Calculated properties

Compound, Symmetry, System, Functional, Remark, Theoretical band gap [eV], experimental value
AlGa4BN6, R3, pressure: 8 GPa, DFT-LDA, -, 3.1, -
wurtzite BeO, P6_3mc, -, HSE, -, 9.6, band gap 10.5 eV
MoW2GeC4, P3m1, (11-20)-plane biaxial strain: +0.5%, AM05, -, 0.0, -
Pt-Fe-Ni compound Pt10FeNi, P2/m, -, r2SCAN+rVV10, not the ground state, 0.0, -
Mg-Ni-In compound MgNi3In2, P6/mmm, -, r²SCAN, -, 0.0, -
RbYMnTe3 (rubidium yttrium manganese telluride), Cmcm, -, HSE, -, 2.2, -
Sn3Ge5, I-42m, -, HISS, -, 0.0, -
ZnCN2, R-3m, -, HSE, -, 3.5, ZnCN2 (I-42d): band gap 4.32 eV (indirect gap)